formula & space group & case & method & remark & result & experimental value \\
\hline
monoclinic Na4MgTeO6 & #5 & lithium dopant on a magnesium site (Li_Mg), growth conditions giving the lowest defect formation energy & r2SCAN with HSE06 band edges & further charges may be stable & charge-state +1 formation energy (EF at the VB maximum) 1.19 eV; charge-state 0 formation energy (EF at the VB maximum) 0.78 eV; charge-state -1 formation energy (EF at the VB maximum) 2.65 eV & - \\
cubic ZrNi2Cd3 & #227 & - & DFT-r2SCAN & - & calculated band-gap energy 0.00 eV & - \\
monoclinic YWN3 & #15 & - & DFT-r2SCAN & - & theoretical density 6.90 g/cc; decomposition energy ΔEd (compound minus competing phases) 14 meV per atom; atomization energy per atom 6.50 eV/atom & - \\
tetragonal Ti2CrCoIr2Ga2 & #115 & - & DFT-r2SCAN & - & logarithmic volume derivative of the magnetic moment 1.41; inverse volume compressibility 193 GPa & - \\
tetragonal WFeNi6 & #123 & 7.5 GPa & DFT-r2SCAN & - & volume per atom 10.9 A^3/atom & - \\
tetragonal CuHg2AlSe4 & #82 & - & r2SCAN+rVV10 & - & me* (∥ ab) 0.041 m0; electron m* (∥ c) 0.052 m0 & - \\
rhombohedral CsIO3 & #160 & geometry optimized with r2SCAN & QSGW & - & calculated band-gap energy 6.63 eV & band gap 4.2 eV (powder) \\
HgSb2SeSCl2 & Cm & +2% biaxial strain in the (100) plane, other dimensions held & GW (G0W0 from HSE06) & - & calculated smallest valence-to-conduction band gap at the same k-point 2.569 eV & - \\
La3NOS2 & C2/m & - & DFT-r2SCAN & - & volume per atom 23.1 A^3/atom & - \\
hexagonal MoTaAlC & #186 & - & PBEsol+DMFT & - & largest lasting magnetic moment of any d shell in the paramagnetic regime 0.083 μB; largest instantaneous d-shell moment m_inst 1.747 μB; quasiparticle mass enhancement 1/Z 1.056 & - \\
triclinic C44H24N4 & #2 & - & r2SCAN+rVV10 & - & E above hull 227 meV per atom; atomization energy per atom 5.66 eV/atom; theoretical density 1.40 g/cc & - \\
PtTe–ML MoS2 interface & - & - & r2SCAN+rVV10 & - & work per unit area to rigidly separate the interface 0.340 J m⁻²; interfacial spacing 3.35 Å; contact work function 4.78 eV; vacuum-level shift ΔE_vac upon sheet adsorption 0.196 eV & - \\
BiScO3 & Pnma & - & DFT-r2SCAN & - & average energy of the polar longitudinal-optic modes 52 meV & - \\
monoclinic Sr6Se3TeS2 & #12 & - & PET-OMAD-S (machine-learned potential) & - & lowest zone-centre optic mode frequency (negative when imaginary) 55.98 cm⁻¹ & - \\
monoclinic PbLaBr5 & #11 & - & r2SCAN+rVV10 & - & volume per atom 33.5 A^3/atom & - \\
Mn10CuGe5 & I422 & - & DFT-r2SCAN & - & largest magnetic moment from the spin density integrated over an atomic sphere 3.58 μB; min E(other magnetic orders) − min E(altermagnetic orders) -27 meV per magnetic atom & - \\